Simulation summary

At the MACE-MPA-0+D3(BJ) (machine-learned potential) level, orthorhombic SiSe2 (space group #72) (-1.5% isotropic strain within the (001) plane) (remark: without LO-TO splitting) shows an ω_max(Γ) of 448 1/cm. In the lab, unstrained SiSe2 (bulk chain structure of edge-sharing tetrahedra, Ibam) shows a highest zone-centre phonon of 515 cm⁻¹ (Raman).
According to r²SCAN, Bi substituting for Te (site 1 of 3) in Ca6SeTe5 (space group C2/m) (1 in 20) has a total magnetic moment per cell of 1 μ_B and a largest atomic spin magnetic moment of 0.453 μ_B.
At the r²SCAN level, the Sc-Mn-Pd compound ScMn2Pd5 (space group #139) shows a single-crystal elastic constant C11 of 207 GPa, a single-crystal elastic constant C12 of 106 GPa, a single-crystal elastic constant C13 of 129 GPa, a single-crystal elastic constant C33 of 202 GPa, a single-crystal elastic constant C44 of 89.4 GPa and a single-crystal elastic constant C66 of 79.9 GPa.
According to r2SCAN with HSE06 band edges, a H_i center in cubic HfV2O7 (space group #205) (in the growth regime where the defect forms most readily) has a formation energy (charge +1, Fermi level at VBM) of -2.38 eV, a formation energy (charge 0, Fermi level at VBM) of 0.96 eV and a formation energy (charge -1, Fermi level at VBM) of 5.88 eV.